First-principles data

orthorhombic yttrium rhodium carbide YRhC2 (space group #38) / r²SCAN / electronic density of states near the Fermi level (within about 0.2 eV): 0.183 states/eV per atom / Drude plasma energy ħω_p averaged over directions: 2.477 eV / product of resistivity and electron mean free path, averaged over directions: 34.08 10⁻¹⁶ Ω m²
rhombohedral Pt-Ni compound PtNi (space group #166) / r²SCAN+rVV10 / electronic density of states near the Fermi level (within about 0.2 eV): 0.624 states/eV per atom / average v_F: 5.464 10⁵ m/s / spin polarization near E_F: -43.57 % / largest atomic spin magnetic moment: 0.975 μB [measured: Ni0.5Pt0.5 (alloy, Fm-3m): ordered moment = 0.28 μB (for Ni, magnetic diffuse neutron scattering)]
orthorhombic Ta-Ir-Co compound Ta2Ir5Co (space group #38), under biaxial strain of +1% in the (001) plane / GGA-PBEsol / electronic density of states near the Fermi level (within about 0.2 eV): 0.470 states/eV per atom / energy relative to the unstrained structure: 5.856 meV per atom / direction-averaged in-plane stress σ_ip (positive for tension): 6.591 GPa
inverse Heusler SnRuMn2 (space group #216) / PBEsol+SOC / electronic density of states near the Fermi level (within about 0.2 eV): 1.082 states/eV per atom / largest atomic spin magnetic moment: 3.402 μB / maximum on-site orbital magnetic moment (absolute value): 0.034 μB
InGaSe3 (space group P63/mmc), on the lattice of InGaS3 / r²SCAN+D4 / electronic density of states near the Fermi level (within about 0.2 eV): 0.038 states/eV per atom
PtIr2NiGe4 (space group Pm) / SOGGA11 / electronic density of states near the Fermi level (within about 0.2 eV): 0.217 states/eV per atom
Fe4Ni2AlGa (space group P-4m2) / GGA-PBEsol / electronic density of states near the Fermi level (within about 0.2 eV): 0.598 states/eV per atom / spin polarization near E_F: -18.39 % / largest atomic spin magnetic moment: 2.590 μB
tetragonal Fe-Zn-Al compound Fe2ZnAl (space group #119) / PBEsol+SOC / electronic density of states near the Fermi level (within about 0.2 eV): 0.713 states/eV per atom / largest atomic spin magnetic moment: 2.255 μB / maximum on-site orbital magnetic moment (absolute value): 0.085 μB
ZrPt6Cu (space group P4/mmm), at 8 GPa / r²SCAN / electronic density of states near the Fermi level (within about 0.2 eV): 0.800 states/eV per atom
trigonal WTiSeTe3 (space group #156) / rVV10 / electronic density of states near the Fermi level (within about 0.2 eV): 0.345 states/eV per atom
InSnSe3 (space group P-31m) / PBEsol+D3(BJ) / electronic density of states near the Fermi level (within about 0.2 eV): 0.057 states/eV per atom
trigonal Ba-La-Zn-Sn compound BaLaZn2Sn2 (space group #164), lattice parameters set to BaSrZn2Sn2 values / r²SCAN / electronic density of states near the Fermi level (within about 0.2 eV): 0.427 states/eV per atom / Drude plasma energy ħω_p averaged over directions: 2.179 eV / basal-plane Drude plasma energy ħω_p: 2.656 eV / product of resistivity and electron mean free path, averaged over directions: 34.28 10⁻¹⁶ Ω m² / basal-plane ρλ: 23.17 10⁻¹⁶ Ω m²
AlB2-type uranium diboride / r²SCAN+D4+SOC / electronic density of states near the Fermi level (within about 0.2 eV): 0.925 states/eV per atom / average v_F: 2.377 10⁵ m/s
tetragonal W-Pt-Rh compound W6PtRh (space group #123), uniaxially strained by +1% along [001] / MS0 / electronic density of states near the Fermi level (within about 0.2 eV): 0.845 states/eV per atom
orthorhombic Ir-Ni compound Ir2Ni (010) surface (space group #71), d_slab = 12.9 Å / GGA-PBEsol / electronic density of states near the Fermi level (within about 0.2 eV): 1.268 states/eV per atom
trigonal lanthanum platinum silver silicide LaPt2AgSi2 (space group #164) / HISS / electronic density of states near the Fermi level (within about 0.2 eV): 0.399 states/eV per atom